## amorphous Al76Hf13Zr11 oxynitride with 37% N
r²SCAN+rVV10 results
remark: a learned potential made the glass
electronic dielectric constant: 3.99
static dielectric constant ε0: 12.6

## a-Ga0.28Sb0.27Te0.39Se0.06
r²SCAN+rVV10 results
remark: a learned potential made the glass; its conductivities tend to be high
minimum thermal conductivity at 300 K (Cahill-Pohl model): 0.31 W m⁻¹ K⁻¹
glass-limit thermal conductivity from Cahill's formula for T ≫ ΘD: 0.32 W m⁻¹ K⁻¹
longitudinal sound velocity: 2.68 km s⁻¹
transverse acoustic velocity: 1.52 km s⁻¹

## tetragonal AgCu2NbSe4 (No. 111), at 600 K
r²SCAN+rVV10 results
κL along a: 1.9 W m⁻¹ K⁻¹
LTC along the b-axis: 1.9 W m⁻¹ K⁻¹
κph ∥ c: 1.4 W m⁻¹ K⁻¹

## NbVN2 (Imm2)
DFT-PBEsol results
K0: 342 GPa

## monoclinic C12H8MnN4S2 (No. 15)
r²SCAN+rVV10 and HSE06 results
strongest IR peak position: 2105 cm-1
absolute infrared intensity of the most intense band: 2067 km/mol
combined IR intensity of all vibrational modes: 4702 km/mol
maximum polar LO phonon wavenumber: 3222 cm-1

## Ni2Cu7 (Immm)
DFT-PBEsol results
calculated density: 9.378 g/cm^3
average distance from each atom to its closest neighbor: 2.468 Å
lattice parameter a: 2.494 Å
length of lattice vector b: 3.544 Å
c: 22.53 Å
mean distance d_avg of the 11 nearest atoms from the Ni site: 2.482 Å

## hexagonal LiMg7B16 (No. 191)
DFT-r2SCAN results
enthalpy of formation: -0.2 eV/atom

## trigonal In2HfCl6 (No. 164)
DFT-HSE06 results
theoretical min. direct gap: 4.188 eV

## tetragonal ScMn2Al4 (No. 139)
DFT-PBEsol results
net magnetization: 0.5 μB per atom

## CsAlSiO4 (Pna21)
DFT-r2SCAN results
mean atomic volume: 16 Å³ per atom
experiment: volume = 16.22 Å³/atom (diffraction)

## GaN(000-1)–BePd interface
DFT-r2SCAN results
specific interfacial energy: 0.93 J m-2

## trigonal Mg2ZnO3 (No. 164), Zn 2p3/2 XPS peak
DFT-HSE06 results
binding energy EB (E_VBM = 0): 1016.43 eV

## triclinic NaP15(1-11) surface (No. 2), terminated by 3 P over 3 P and 3 P
r²SCAN+rVV10 results
out-of-plane displacement of outer phosphorus atoms (positive away from the slab centre): 0.03 Å

## Y2Pd3CuSn4 (P-4m2)
DFT-r2SCAN results
number of 5s electrons per tin atom in filled states: 1.4
EF-referenced center of mass of the occupied Sn 5s partial DOS: -7.93 eV
number of 5p electrons per tin atom in filled states: 2.9
EF-referenced center of mass of the occupied Sn 5p partial DOS: -3.16 eV

## tetragonal Ag2AuZn (No. 139)
DFT-r2SCAN results
modulus of rigidity (G): 23.4 GPa
Young's modulus: 65.8 GPa
lateral contraction ratio ν: 0.40
calculated density: 12.1 g/cm^3
bulk modulus (K): 115 GPa
universal elastic anisotropy (AU): 6.6

## cubic Mg4Bi3 (No. 220), neutral antisite magnesium on the bismuth sublattice (MgBi), 28-atom cell
HSE12 results
electronic density of states near the Fermi level (within about 0.4 eV): 0.262 states/eV per atom

## Sr2RhCu3As4 (P-4m2)
DFT-r2SCAN results
interband ε2 at 0.5 eV: 94
interband ε2 at 0.75 eV: 52
interband ε2 at 1 eV: 29
interband ε2 at 1.25 eV: 15
interband ε2 at 1.5 eV: 9.7
interband ε2 at 2 eV: 8.4

## rhombohedral K2MnSn3O8 (No. 160)
r²SCAN+U results
number of 5p electrons per tin atom in filled states: 0.9
barycentre of the filled part of the Sn 5p band referenced to the valence band edge Ev: -4.96 eV
number of 2p electrons per oxygen atom in filled states: 5.1
barycentre of the filled part of the O 2p band referenced to the valence band edge Ev: -3.51 eV

## BaAg2BiP (P4/nmm), Au substituting for Ag (4-fold site), 1 in 16
DFT (LDA) results
remark: doubtful: it includes the strain energy of another functional's geometry
energy of substitution: -0.1 eV

## TiSi2(001) [Cmcm]/trigonal BaZnO2(10-10) stack
r²SCAN+rVV10 results
remark: this method failed a lab check: work of separation
interfacial work of separation: 2.15 J m-2

## Rb2Na2AuBr2Cl (P2/m)
vdW-DF3-opt2 results
effective mass of electrons: 0.46 mₑ

## monoclinic Sc6GeSe2S3 (No. 12)
DFT-r2SCAN results
main component Vzz of the EFG tensor at Ge: -0.86 ×10²¹ V/m²
(Vxx − Vyy)/Vzz at the Ge site: 0.62
Ge quadrupolar coupling magnitude: 4.08 MHz
highest nuclear quadrupole resonance frequency of germanium: 0.659 MHz
main component Vzz of the EFG tensor at Se: 1.56 ×10²¹ V/m²
(Vxx − Vyy)/Vzz at the Se site: 0.09

## tetragonal TiZnGa2 (No. 123)
DFT-r2SCAN results
bare Drude plasma energy: 5.33 eV
smallest principal Drude plasma energy ħω_p: 5.22 eV
lowest plasmon energy ħω_pl: 15.28 eV
solar-weighted absorptance of an optically thick sample: 47 %
VLT (10 nm film): 17 %
spectral width of the hyperbolic regime: 0.00 eV

## Co2CrSe4 (P-42m), on the lattice of Co2CrS4
rVV10 results
lowest zone-center optical phonon frequency (negative if imaginary): 67.19 cm-1